Computed values

## FeGeNiRu [F4̄3m]
r2SCAN meta-GGA results
site moments (Fe): 3.10 μB
site moments (Ni): 0.41 μB
site moments (Ru): 0.56 μB

## InO₆PuSr₂ [P2₁/c]
r2SCAN meta-GGA results
site moments (Pu): 2.75 μB

## AsCaCl₃Eu₂ [P4/mmm]
r2SCAN+rVV10 results
site moments (Eu): 6.82 μB
site moments (As): -0.08 μB

## As₂Co₂Eu [I4/mmm]
r2SCAN meta-GGA results
site moments (Eu): 6.76 μB
site moments (Co): 0.93 μB
measured: ordered moment = 7.26 μB (ThCr2Si2 type, single crystal, for Eu, 5 K, single-crystal neutron diffraction)

## Al₃AuTi₂ [P6₃/mmc]
r2SCAN meta-GGA results
site moments (Ti): 0.63 μB

## NbNiO₄ [I4₁md]
r2SCAN+U results
site moments (Ni): 1.13 μB
site moments (Nb): 0.03 μB

## B₁₀CaO₁₉Pu₂ [C2]
r2SCAN+U results
site moments (Pu): 4.34 μB

## MgNiRh2N [P4/mmm]
r2SCAN meta-GGA results
site moments (Rh): 0.11 μB
site moments (N): 0.04 μB

## Pu₂S₆U [Immm]
r2SCAN meta-GGA results
site moments (U): 1.64 μB
site moments (Pu): 4.28 μB

## RaS₂SeV [Amm2]
r2SCAN+rVV10 results
site moments (V): 1.21 μB
site moments (Se): -0.12 μB

## AmClF2 [Cmcm]
r2SCAN meta-GGA results
site moments (Am): 5.50 μB

## Br₃EuK [Cmcm]
r2SCAN+rVV10 results
site moments (Eu): 6.89 μB

## CePu₂S₆Tl₃ [C2/m]
r2SCAN+rVV10 results
site moments (Ce): 1.01 μB
site moments (Pu): 4.72 μB

## Cr₄CuInS₈ [R3m]
r2SCAN meta-GGA results
site moments (Cu): -0.14 μB
site moments (In): 0.04 μB

## Co₆SbSc₁₂ [Im3̄]
r2SCAN meta-GGA results
site moments (Sc): -0.11 μB
site moments (Co): 0.67 μB

## TlPuWO6 [Imma]
r2SCAN+U results
site moments (Pu): 2.75 μB

## Zr3Al2N [P4132]
r2SCAN meta-GGA results
site moments (Zr): 0.07 μB

## I₆RbTl₂U [R3]
r2SCAN+U results
site moments (U): 2.87 μB

## CeCo₂Ge₂ [I4/mmm]
r2SCAN meta-GGA results
site moments (Ce): -0.83 μB
site moments (Co): 1.05 μB

## Mn2Sc2O7 [Fd-3m]
r2SCAN+U results
site moments (Mn): 2.64 μB

## F₆Ni₂Pd [P3̄1m]
r2SCAN+U results
site moments (Ni): 1.73 μB
site moments (Pd): -1.43 μB

## Co₄Fe₃Si [I4/mmm]
r2SCAN meta-GGA results
site moments (Co): 1.76 μB

## CePdAl [P-62m]
r2SCAN meta-GGA results
site moments (Ce): 0.91 μB
measured: ordered moment = 1.6 μB (for Ce, neutron diffraction)

## Fe3Co2Rh [P4/mmm]
r2SCAN meta-GGA results
site moments (Co): 1.99 μB
site moments (Rh): 1.02 μB